DFT results

When RhGaO3 [#194] is calculated with r²SCAN, the volume is 10.5 Å³ per atom.
When GaMnLu [#129] is calculated with r²SCAN, the volume is 19.4 Å³ per atom.
When RbBrCl2 [Pnma] is calculated with r²SCAN+rVV10, the volume is 30.1 Å³ per atom.
When Sn4HgSe4 [#121] is calculated with r²SCAN, the volume is 34.7 Å³ per atom.
We ran r²SCAN+U+rVV10 on FeLiK2Cl6 [#14] and found that its volume is 23.1 Å³ per atom.
We ran r²SCAN on wolframite-type VInO4 [#13] and found that its volume is 11.0 Å³ per atom. When VInO4 (Cmcm) is measured, the volume is 13.53 Å³/atom (diffraction).
When Al3Co3NbTi [#166] is calculated with MACE-MPA-0 (machine-learned potential), the volume is 13.6 Å³ per atom.
When Cr2SeSBr [#62] is calculated with r²SCAN, the volume is 23.9 Å³ per atom.
We ran GGA-PBEsol on Heusler AlRu2Ti [#225] and found that its volume is 13.7 Å³ per atom.
When PtGeSe [Pca21] is calculated with PET-MAD-S 1.6 (machine-learned potential), the volume is 18.6 Å³ per atom. When it is measured, the volume is 18.24 Å³/atom (diffraction).
When MoSi2-type Ti2Pd [I4/mmm] is calculated with EAM (force field), the volume is 17.2 Å³ per atom. When Ti2Pd (I4/mmm) is measured, the volume is 16.00 Å³/atom (diffraction).
When Sb2O9S2 [#5] is calculated with r²SCAN+rVV10, the volume is 16.1 Å³ per atom. Measurements on Sb2O9S2 (P41212) find a volume of 14.23 Å³/atom (diffraction).
When CrO2 [#12] is calculated with r²SCANh, the volume is 9.6 Å³ per atom. In the lab, CrO2 (P42/mnm) shows a volume of 9.50 Å³/atom (diffraction).
When BaSiO3 [#4] is calculated with PBE0, the volume is 16.6 Å³ per atom.
We ran rev-vdW-DF2 on rocksalt BaSe (-3% strain applied along the [111] axis) and found that its volume is 36.7 Å³ per atom. As measured, unstrained BaSe (Fm-3m) has a volume of 35.94 Å³/atom (diffraction).
When YLa4Li [#194] is calculated with r²SCAN, the volume is 35.5 Å³ per atom.
When ordered GeBr0.5Cl1.5 [#7] is calculated with optB86b-vdW, the volume is 26.3 Å³ per atom.
We ran r²SCAN on stannite-type GaZn2CuSe4 and found that its volume is 22.3 Å³ per atom.
We ran r²SCAN+rVV10 on TlSbS2 [#14] and found that its volume is 26.1 Å³ per atom. Experimentally, TlSbS2 (P-1) has a volume of 26.66 Å³/atom (diffraction).
We ran GGA-PBE on Zn2SeO [#115] and found that its volume is 17.2 Å³ per atom.
When Ba2GeO4 [I4/mmm] is calculated with AM05, the volume is 14.7 Å³ per atom.
When La2Ti2SiO9 [C2/m] is calculated with r²SCAN, the volume is 12.5 Å³ per atom. Experiment gives it a volume of 12.42 Å³/atom (diffraction).
We ran GGA-PBE on rutile-type VF2 and found that its volume is 12.7 Å³ per atom. In experiments on it, the volume is 12.44 Å³/atom (diffraction).
When Cu2Li5Na2Cl11 [#2] is calculated with r²SCAN, the volume is 20.7 Å³ per atom.